Computed values

Calculations on the bcc Ta (001) surface (14.8-Å-thick slab) with DFT (PBEsol) yield a N(E) within ~0.2 eV of E_F of 0.977 states/eV per atom.
Calculations on H_i in Ba3In2O6 (I4/mmm) with r²SCAN with HSE06 band edges yield a transition level ε(1+/1−) measured from the VBM of 1.81 eV.
Calculations on In18O19 (Imm2) (temperature: 900, bands: hse06, carriers: electrons, doping: 19) with r²SCAN's bands fitted to HSE06's (with spin-orbit coupling) yield a band-gap energy of the bands employed, from HSE06 with spin-orbit coupling (SOC) of 1.84 eV.
With r2SCAN meta-GGA, we obtain for Y2NiAlSi (Imm2) a magnetic moment per atom of 0.08 Bohr magnetons per atom.
Calculations on berndtite (SnS2) (P-3m1) with r2SCAN meta-GGA yield an average volume per atom of 24.4 Å³/atom.
Calculations on Ta4MoS10 (Cm) with r²SCAN+rVV10 yield a DOS(E_F) of 0.23 per eV per atom.
With MS2, we obtain for Ba2NiWO6 (Fm-3m) an a-axis lattice constant of 8.048 Å. In the lab, it shows a = 8.067 Å (powder XRD).
Calculations on C15H14ClCuN3O6 (P-1) with r²SCAN+rVV10 yield a V_zz at the Cu nucleus of -14.2 ×10²¹ V/m², a η_Q(Cu) of 0.24, a magnitude of C_Q(Cu) of 75.4 MHz, a highest pure quadrupole resonance frequency of copper of 38.1 MHz, a V_zz at the Cl nucleus of 35.1 ×10²¹ V/m² and a η_Q(Cl) of 0.06.
With r2SCAN meta-GGA, we obtain for LaThNi2 (P21/m) an interband contribution to ε_2 at 3 eV of 14 and an interband contribution to ε_2 at 5 eV of 9.3.
With r2SCAN meta-GGA, we obtain for ScPt2Ga7 (I4/mmm) (under biaxial strain of -1.2% in the (110) plane) an a-axis lattice constant of 4.214 Å, a unit-cell parameter c of 19.31 Å, a ρ of 8.947 g cm⁻³, a nearest-neighbor distance averaged over all atoms of 2.596 Å, a minimum distance from Pt to its nearest neighbors of 2.504 Å and a first-shell Pt bond distance (max.) of 2.603 Å.
With r2SCAN meta-GGA, we obtain for TiPd12Au3 (P4/mmm) a shear modulus G of 50.7 GPa, a Young's modulus of elasticity of 139 GPa, a Poisson coefficient of 0.37, a ρ of 12.9 g cm⁻³, a hydrostatic bulk modulus of 179 GPa and an A^U of 1.5.
With DD-PBE0, we obtain for LaInO3 (P63/mmc) (uniaxially strained by -2% along [11-20]) a calculated band gap of 4.27 eV.
Calculations on cubic YH2(111) grown on orthorhombic Cd2GeAs4(100) with r²SCAN+rVV10 yield a shortest interatomic distance across the interface of 2.81 Å and an interfacial dipole of -1.63 eV.
Calculations on KBi3O4Cl2 (Cmcm) with r²SCAN shifted to the HSE06 gap yield a n_a(589 nm) of 2.24, a refractive index at 589 nm for light polarized along b of 2.10 and a refractive index n in the crystallographic c direction at λ = 589 nm of 2.23.
With r2SCAN meta-GGA, we obtain for Ca2Ni4AgBi3 (P-4m2) a ρ of 8.493 g cm⁻³, a nearest-neighbor distance averaged over all atoms of 2.719 Å, an a-axis lattice constant of 4.473 Å, a unit-cell parameter c of 10.26 Å and a first-shell ⟨d⟩ at the Bi site of 2.585 Å.
With r2SCAN meta-GGA, we obtain for KSb(SO4)2 (P21/c) a S 3p orbital occupancy per atom of 1.3, a sulfur 3p band centre (filled states only, valence band top at zero) of -5.95 eV, an O 2p orbital occupancy per atom of 4.9 and an oxygen 2p band centre (filled states only, valence band top at zero) of -2.81 eV.
Calculations on La5GaSe8 (I-4) with r²SCAN+rVV10 yield a shear modulus G of 30.2 GPa, a Young's modulus of elasticity of 78.1 GPa, a Poisson coefficient of 0.29, a ρ of 6.22 g cm⁻³, a hydrostatic bulk modulus of 62.9 GPa and an A^U of 0.43.
With r2SCAN meta-GGA, we obtain for AgPaV2O8 (P-3m1) a VB1–VB2 splitting of 0.00 eV.
Calculations on CaPt4As6 (C2/c) with r2SCAN meta-GGA yield an average volume of calcium atoms by Bader partitioning of 14.1 Å^3, an average volume of platinum atoms by Bader partitioning of 22.9 Å^3 and an average volume of arsenic atoms by Bader partitioning of 18.1 Å^3.
With r2SCAN meta-GGA, we obtain for Fe3Zn10 (Fmm2) a magnetic moment per atom of 0.55 Bohr magnetons per atom.
Calculations on the (100) surface of HoMnSi (Pnma) (ending in Ho over Mn) with r2SCAN meta-GGA yield an out-of-plane displacement of outer holmium atoms (positive away from the slab centre) of -0.18 Å.
Calculations on the GaN/In0.0625Al0.1875Ga0.75N heterojunction, strained to GaN (10−10) with HSE06+SOC (remark: this method failed a lab check: barrier for holes) yield an E_v(first layer) - E_v(second layer) of 0.0631 eV.
With r²SCAN+SOC, we obtain for holes in Ba4InNbO8 (Cmmm) a thermopower at 900 K for a doping level of 1e+18 cm⁻³ of 862 μV K⁻¹, a thermopower at 900 K for a doping level of 1e+19 cm⁻³ of 663 μV K⁻¹, a thermopower at 900 K for a doping level of 1e+20 cm⁻³ of 466 μV K⁻¹ and a thermopower at 900 K for a doping level of 1e+21 cm⁻³ of 272 μV K⁻¹.
With r2SCAN meta-GGA, we obtain for Mg2Pt8As (P4/mmm) a real permittivity ε′ at 633 nm of -12 and an imaginary part of the dielectric function at 633 nm of 31.